Computed values

| compound | space group | system | method | remark | result | experiment |
|---|---|---|---|---|---|---|
| tetragonal LiAgCu2Br4 (lithium silver copper bromide) | I-42m | - | r²SCAN+rVV10 | - | VB1–VB2 splitting 0.00 eV | - |
| triclinic Re2O4Cl5 | P1 | - | r²SCAN+rVV10 | - | B/G 1.89; compressional wave velocity 2.25 km s⁻¹; S-wave velocity VS 1.26 km s⁻¹; mean acoustic wave velocity 1.40 km s⁻¹; Debye temperature 149 K; minimal lattice thermal conductivity (k_min) 0.34 W/m-K | - |
| MgCr2SnSe6 | R3 | - | r2SCAN | - | phonon cut-off frequency ν_max 275 cm^-1; maximum longitudinal phonon frequency at the Gamma point 275 cm^-1; mean vibrational frequency 165 cm^-1; Debye characteristic temperature from the first moment of the phonon spectrum 316 K; largest gap in the phonon spectrum 11 cm^-1; zero-point energy 30.6 meV per atom | - |
| triclinic MoVO5F | P-1 | gap: G0W0, wavelength: 248, period: 100, width: 30, height: 150 | r²SCAN+U with the gap of G0W0 from r²SCAN, with independent particles | - | real part of the film's complex refractive index at 248 nm 3.02; film extinction coefficient at 248 nm 1.19 | - |
| KSnSe3 | P-1 | - | r²SCAN+rVV10 | - | E above hull 24 meV per atom; E_coh per atom 3.25 eV/atom; mass density 4.29 g cm⁻³; ΔEf with SOC -0.752 eV/atom | - |
| La12Co5Rh | C2/m | - | r²SCAN+rVV10 | - | saturation magnetization 0.021 T; spin polarisation P(EF) 9 % | - |
| monoclinic Sr2Ca8Mg intermetallic | C2/m | - | r2SCAN | - | electronic density of states at the Fermi level N(EF) 0.87 per eV per atom | - |
| SiC(110) [F-43m]/cubic CaO(100) | - | - | r²SCAN+rVV10 | - | ideal work of separation 1.19 J/m^2; shortest film–substrate distance 1.70 Å; interface dipole 3.16 eV | - |
| triclinic CuHo2Ge4O12 | P-1 | - | HSE06 | 4f moments left out | largest unsigned sphere-projected magnetic moment among copper sites 0.77 μB | - |
| rhombohedral Pd3Te4 (palladium telluride) | R-3m | (10-11) surface, 3.5 Å thick layer | PET-OMAD-S (machine-learned potential) | - | surface energy per unit area 0.46 J/m^2 | - |
| Sb4O7 | P-1 | on the lattice of Bi4O7 | DD-r²SCANH | - | calculated minimum vertical band gap 4.212 eV | - |
| zincblende GaN | F-43m | ε_[111] = +1.5%, uniaxial | Stillinger-Weber (force field) | - | E_strain 2.476 meV per atom; uniaxial stress σ (positive in tension) 4.633 GPa | - |
| tetragonal Sr4Fe3IrO12 (strontium iron iridium oxide) | P4/m | - | r²SCAN+U | - | net spin moment 0.35 μB/atom | - |
| tetragonal Ba2Au3Ga4Ge (barium gold gallium germanide) | P-4m2 | - | r2SCAN | - | ρλ along the worst axis 49.2 ×10⁻¹⁶ Ω m² | - |
| tetragonal NbCo intermetallic | P4/mmm | - | HSE06 | - | mean atomic volume 13.6 Å^3/atom | - |
| hexagonal Sn2CGe | P63mc | - | PET-MAD-S 1.6 (machine-learned potential) | - | lowest optical phonon frequency at Γ (imaginary shown as negative) 38.20 cm^-1 | - |
| tetragonal ordered Sr0.5Ca0.5O | P4/mmm | free holes | HSE06+SOC | - | S at carrier concentration 1e+18 cm⁻³ and T = 900 K 881 μV K⁻¹; S at carrier concentration 1e+19 cm⁻³ and T = 900 K 683 μV K⁻¹; S at carrier concentration 1e+20 cm⁻³ and T = 900 K 485 μV K⁻¹; S at carrier concentration 1e+21 cm⁻³ and T = 900 K 292 μV K⁻¹ | - |
| orthorhombic Y3TcO7 (yttrium technetium oxide) | C2221 | - | r2SCAN | - | first-neighbor distance r(Tc–O) 1.87 Å; first-neighbor distance r(Y–O) 2.21 Å | - |
| monoclinic MnSb2Se4 | C2/m | - | HSE06 | - | calculated smallest valence-to-conduction band separation at the same k-point 1.51 eV; calculated E_gap with SO coupling 1.29 eV | band gap 0.31 eV (powder, infrared diffuse reflectance) |
| monoclinic Mg3Cu7Si4 (magnesium copper silicide) | C2/m | - | r2SCAN | - | ε2^inter(3 eV) 14; ε2^inter(5 eV) 6.4 | - |
| tetragonal In4N2PAs | I-42m | - | r2SCAN | - | lowest optical phonon frequency at Γ (imaginary shown as negative) 80.75 cm^-1 | - |
| monoclinic Sc2Ir2Ga3Al intermetallic | Cm | - | r2SCAN | - | first-neighbor distance r(Ir–Al) 2.50 Å; first-neighbor distance r(Ir–Ga) 2.53 Å; first-neighbor distance r(Sc–Ir) 2.71 Å | - |
| TaAsO5 | P-1 | temperature: 300, mass of: As, mass: 121.8 | Boltzmann equation in PET-MAD, on a structure that the potential relaxed and DFT didn't, with As's mass set to 121.8 | - | MLIP-BTE ⟨κl⟩ at room temperature with one element assigned a different mass 14.66 W/m-K; phonon thermal conductivity κph in the best heat-conducting direction at room temperature with the mass of one atomic species altered (Boltzmann transport, machine learning interatomic potential) 19.25 W/m-K; phonon thermal conductivity κph in the lowest-κ direction at room temperature, from the Boltzmann equation with an ML potential and a modified mass for one element 11.02 W/m-K; ratio of maximum to minimum directional lattice thermal conductivity at room temperature from the Boltzmann transport equation with a machine learning potential and a modified atomic mass for one element 1.75; average isotopically pure lattice thermal conductivity at room temperature (BTE, machine-learning potential, atomic mass of one element changed) 14.67 W/m-K; average phonon linewidth-to-frequency ratio at room temperature from the Boltzmann transport equation using a machine-learned potential with the mass of one element altered 1.00 % | - |
| rhombohedral Y4AgBiS8 (yttrium silver bismuth sulfide) | R3m | - | r²SCAN+rVV10 | - | 3p orbital population per S atom (occupied states) 4.8; DOS-weighted average of E − E_VBM over occupied S 3p states -2.15 eV | - |
| cubic Rb2NdPuO6 (rubidium neodymium plutonium oxide) | Fm-3m | - | HSE06 | 4f levels left out | calculated bandgap 3.23 eV | - |
| 2D heterostructure WTeSe/MgAl2Se4 | - | - | r²SCAN+rVV10 with HSE06 band edges | this method failed a lab check: barrier for holes | Ev(MgAl2Se4) - Ev(WTeSe) 0.011 eV | - |
| tetragonal Tl3CuF6 (thallium copper fluoride) | I4/mmm | - | r²SCAN+U | - | net spin moment 0.00 μB/atom | - |
| monoclinic K2U2PuSe6 (potassium uranium plutonium selenide) | C2/m | - | HSE06 | - | calculated smallest valence-to-conduction band separation at the same k-point 0.61 eV | - |
| hexagonal Y3Al intermetallic | P63/mmc | - | r2SCAN | - | unscreened intraband plasma energy 2.62 eV; lowest principal unscreened plasma frequency 2.41 eV; ħω of the lowest plasmon 12.53 eV; LSPR quality factor −ε′/ε″ (λ = 633 nm) 0.09; opaque-surface solar absorptance α_sol 45 %; VLT (10 nm film) 29 % | - |
| tetragonal SrCoF4 (strontium cobalt fluoride) | I41/a | - | r²SCAN+U and HSE06 | - | strongest IR peak position 421 cm^-1; band strength A of the most intense IR absorption 481 km/mol; sum of infrared (IR) band intensities 1296 km/mol; largest ωLO among the polar modes 511 cm^-1 | - |
| Cs2TiTe2Se | P-1 | - | r²SCAN+rVV10 | - | E above hull 32 meV per atom; E_coh per atom 3.62 eV/atom; mass density 4.15 g cm⁻³; ΔEf with SOC -1.254 eV/atom | - |
| monoclinic ZrHfCSi | Pm | - | PBEsol | - | formation enthalpy -0.84 eV/atom | - |